DFT results

1. Nb3Co4Ga2 intermetallic (space group No. 164): r2SCAN distance to the convex hull 96 meV/atom, E_coh 5.10 eV atom⁻¹, total density of states (TDOS) at EF 0.41 per eV per atom, bare electronic specific heat coefficient γ 8.73 mJ/(mol K²), calculated density 8.82 g/cm³
2. zirconium manganese telluride (Zr6MnTe2) (space group No. 189): r2SCAN distance to the convex hull 0.0 meV/atom, E_coh 5.20 eV atom⁻¹, total density of states (TDOS) at EF 0.59 per eV per atom, bare electronic specific heat coefficient γ 12.42 mJ/(mol K²), calculated density 7.32 g/cm³, ΔHf (incl. SOC) -0.542 eV atom⁻¹
3. AgGa4Al7 intermetallic (space group No. 164): r2SCAN distance to the convex hull 67 meV/atom, E_coh 3.22 eV atom⁻¹, total density of states (TDOS) at EF 0.37 per eV per atom, bare electronic specific heat coefficient γ 10.4 mJ/(mol K²), calculated density 4.85 g/cm³
4. La11Pd4Al9 intermetallic (space group No. 65): r2SCAN distance to the convex hull 39 meV/atom, E_coh 4.42 eV atom⁻¹, total density of states (TDOS) at EF 0.55 per eV per atom, bare electronic specific heat coefficient γ 31.0 mJ/(mol K²), calculated density 5.87 g/cm³
5. WRhPdPt (space group P4mm): r2SCAN distance to the convex hull 63 meV/atom, E_coh 5.99 eV atom⁻¹, total density of states (TDOS) at EF 0.72 per eV per atom, bare electronic specific heat coefficient γ 6.80 mJ/(mol K²), calculated density 16.37 g/cm³, ΔHf (incl. SOC) -0.179 eV atom⁻¹
6. CrNi2Rh5 intermetallic (space group No. 139): r2SCAN distance to the convex hull 25 meV/atom, E_coh 5.05 eV atom⁻¹, total density of states (TDOS) at EF 1.01 per eV per atom, bare electronic specific heat coefficient γ 18.96 mJ/(mol K²), calculated density 10.96 g/cm³
7. scandium cadmium carbide (Sc2Cd2C) (space group No. 166): r2SCAN distance to the convex hull 5 meV/atom, E_coh 3.99 eV atom⁻¹, total density of states (TDOS) at EF 0.53 per eV per atom, bare electronic specific heat coefficient γ 6.20 mJ/(mol K²), calculated density 5.72 g/cm³
8. magnesium platinum antimonide (MgPt5Sb) (space group No. 123): r2SCAN distance to the convex hull 0.0 meV/atom, E_coh 5.20 eV atom⁻¹, total density of states (TDOS) at EF 0.43 per eV per atom, bare electronic specific heat coefficient γ 7.14 mJ/(mol K²), calculated density 15.7 g/cm³, ΔHf (incl. SOC) -0.493 eV atom⁻¹
9. CaGa (space group I4/mmm): r2SCAN distance to the convex hull 24 meV/atom, E_coh 2.97 eV atom⁻¹, total density of states (TDOS) at EF 0.49 per eV per atom, bare electronic specific heat coefficient γ 2.34 mJ/(mol K²), calculated density 3.80 g/cm³
10. YMg2Rh2 intermetallic (space group No. 127): r2SCAN distance to the convex hull 78 meV/atom, E_coh 4.22 eV atom⁻¹, total density of states (TDOS) at EF 0.30 per eV per atom, bare electronic specific heat coefficient γ 3.50 mJ/(mol K²), calculated density 6.35 g/cm³
11. Sr2Cu4GeSb3 (space group No. 115): r2SCAN distance to the convex hull 17 meV/atom, E_coh 3.55 eV atom⁻¹, total density of states (TDOS) at EF 0.28 per eV per atom, bare electronic specific heat coefficient γ 6.6 mJ/(mol K²), calculated density 6.75 g/cm³, ΔHf (incl. SOC) -0.484 eV atom⁻¹
12. rubidium niobium phosphide (Rb6NbP4) (space group No. 186): r2SCAN+rVV10 distance to the convex hull 34 meV/atom, E_coh 2.90 eV atom⁻¹, total density of states (TDOS) at EF 1.00 per eV per atom, bare electronic specific heat coefficient γ 25.9 mJ/(mol K²), calculated density 3.08 g/cm³
13. MnAu4 intermetallic (space group No. 87): r2SCAN distance to the convex hull 0.0 meV/atom, E_coh 3.58 eV atom⁻¹, total density of states (TDOS) at EF 0.29 per eV per atom, bare electronic specific heat coefficient γ 3.35 mJ/(mol K²), calculated density 16.42 g/cm³, ΔHf (incl. SOC) -0.208 eV atom⁻¹ [measured: density = 16.7 g/cm³ (ordered tetragonal)]
14. Pd4Pt5Cu (space group P4/mmm): r2SCAN distance to the convex hull 21 meV/atom, E_coh 4.93 eV atom⁻¹, total density of states (TDOS) at EF 1.46 per eV per atom, bare electronic specific heat coefficient γ 34.3 mJ/(mol K²), calculated density 16.49 g/cm³, ΔHf (incl. SOC) -0.060 eV atom⁻¹
15. Nb2SeS3 (space group R-3m): r2SCAN+rVV10 distance to the convex hull 60 meV/atom, E_coh 5.37 eV atom⁻¹, total density of states (TDOS) at EF 0.57 per eV per atom, bare electronic specific heat coefficient γ 8.04 mJ/(mol K²), calculated density 4.83 g/cm³
16. zirconium zinc silicide (Zr2ZnSi2) (space group No. 12): r2SCAN distance to the convex hull 47 meV/atom, E_coh 5.18 eV atom⁻¹, total density of states (TDOS) at EF 0.25 per eV per atom, bare electronic specific heat coefficient γ 2.90 mJ/(mol K²), calculated density 5.98 g/cm³
17. Ag12Zn3Al (space group P4/mmm): r2SCAN distance to the convex hull 26 meV/atom, E_coh 2.67 eV atom⁻¹, total density of states (TDOS) at EF 0.28 per eV per atom, bare electronic specific heat coefficient γ 10.6 mJ/(mol K²), calculated density 9.53 g/cm³
18. La2CuGa3 (space group P-6m2): r2SCAN distance to the convex hull 27 meV/atom, E_coh 4.02 eV atom⁻¹, total density of states (TDOS) at EF 0.74 per eV per atom, bare electronic specific heat coefficient γ 10.44 mJ/(mol K²), calculated density 6.55 g/cm³
19. Ca3Au2In intermetallic (space group No. 123): r2SCAN distance to the convex hull 32 meV/atom, E_coh 3.31 eV atom⁻¹, total density of states (TDOS) at EF 0.53 per eV per atom, bare electronic specific heat coefficient γ 7.56 mJ/(mol K²), calculated density 6.95 g/cm³, ΔHf (incl. SOC) -0.735 eV atom⁻¹
20. vanadium molybdenum gallium carbide (VMoGaC) (space group No. 164): r2SCAN distance to the convex hull 53 meV/atom, E_coh 5.54 eV atom⁻¹, total density of states (TDOS) at EF 0.42 per eV per atom, bare electronic specific heat coefficient γ 3.92 mJ/(mol K²), calculated density 7.61 g/cm³
21. Pd6AgAu5 intermetallic (space group No. 10): r2SCAN distance to the convex hull 12 meV/atom, E_coh 3.81 eV atom⁻¹, total density of states (TDOS) at EF 0.48 per eV per atom, bare electronic specific heat coefficient γ 13.4 mJ/(mol K²), calculated density 14.86 g/cm³, ΔHf (incl. SOC) -0.105 eV atom⁻¹
22. strontium rhodium tin arsenide (Sr2Rh4Sn3As) (space group No. 115): r2SCAN distance to the convex hull 51 meV/atom, E_coh 4.49 eV atom⁻¹, total density of states (TDOS) at EF 0.47 per eV per atom, bare electronic specific heat coefficient γ 11.2 mJ/(mol K²), calculated density 7.88 g/cm³, ΔHf (incl. SOC) -0.684 eV atom⁻¹
23. Cr4Ni (space group Fmmm): r2SCAN distance to the convex hull 57 meV/atom, E_coh 3.66 eV atom⁻¹, total density of states (TDOS) at EF 0.56 per eV per atom, bare electronic specific heat coefficient γ 6.60 mJ/(mol K²), calculated density 7.11 g/cm³
24. LaCrN2H (space group No. 123): r2SCAN distance to the convex hull 90 meV/atom, E_coh 4.82 eV atom⁻¹, total density of states (TDOS) at EF 0.21 per eV per atom, bare electronic specific heat coefficient γ 2.50 mJ/(mol K²), calculated density 6.71 g/cm³
25. HfTi6Mn2 intermetallic (space group No. 12): r2SCAN distance to the convex hull 18 meV/atom, E_coh 4.59 eV atom⁻¹, total density of states (TDOS) at EF 0.86 per eV per atom, bare electronic specific heat coefficient γ 18.18 mJ/(mol K²), calculated density 6.64 g/cm³, ΔHf (incl. SOC) -0.049 eV atom⁻¹
26. La3Mg2Pt2AuIn (space group No. 38): r2SCAN distance to the convex hull 0.0 meV/atom, E_coh 4.53 eV atom⁻¹, total density of states (TDOS) at EF 0.71 per eV per atom, bare electronic specific heat coefficient γ 15.12 mJ/(mol K²), calculated density 8.91 g/cm³, ΔHf (incl. SOC) -0.929 eV atom⁻¹
27. Sr2Cu4SnSb3 (space group P-4m2): r2SCAN distance to the convex hull 14 meV/atom, E_coh 3.50 eV atom⁻¹, total density of states (TDOS) at EF 0.33 per eV per atom, bare electronic specific heat coefficient γ 7.8 mJ/(mol K²), calculated density 6.81 g/cm³, ΔHf (incl. SOC) -0.492 eV atom⁻¹
28. AuSn2 (space group Pnnm): r2SCAN distance to the convex hull 0.0 meV/atom, E_coh 3.41 eV atom⁻¹, total density of states (TDOS) at EF 0.31 per eV per atom, bare electronic specific heat coefficient γ 2.22 mJ/(mol K²), calculated density 9.50 g/cm³, ΔHf (incl. SOC) -0.113 eV atom⁻¹ [measured: AuSn2 (ε, Pbca): formation enthalpy = -42.43 kJ/mol (273 K); AuSn2 (ε, orthorhombic, Pbca): density = 10.07 g/cm³]
29. strontium palladium phosphide (SrPd2P2) (space group No. 123): r2SCAN distance to the convex hull 27 meV/atom, E_coh 4.24 eV atom⁻¹, total density of states (TDOS) at EF 0.33 per eV per atom, bare electronic specific heat coefficient γ 3.90 mJ/(mol K²), calculated density 6.73 g/cm³ [measured: SrPd2P2 (I4/mmm): Sommerfeld coefficient = 6.15 mJ/(mol K²) (by low-temperature heat capacity, on a single crystal)]
30. ZrTi3Sb2P2 (space group No. 156): r2SCAN distance to the convex hull 9 meV/atom, E_coh 5.03 eV atom⁻¹, total density of states (TDOS) at EF 0.32 per eV per atom, bare electronic specific heat coefficient γ 6.00 mJ/(mol K²), calculated density 5.96 g/cm³, ΔHf (incl. SOC) -1.075 eV atom⁻¹
31. BaMgZn2Al intermetallic (space group No. 119): r2SCAN distance to the convex hull 24 meV/atom, E_coh 2.27 eV atom⁻¹, total density of states (TDOS) at EF 0.44 per eV per atom, bare electronic specific heat coefficient γ 5.20 mJ/(mol K²), calculated density 4.45 g/cm³
32. Ti9Ga2Al (space group P4/mmm): r2SCAN distance to the convex hull 17 meV/atom, E_coh 4.60 eV atom⁻¹, total density of states (TDOS) at EF 0.87 per eV per atom, bare electronic specific heat coefficient γ 24.6 mJ/(mol K²), calculated density 5.07 g/cm³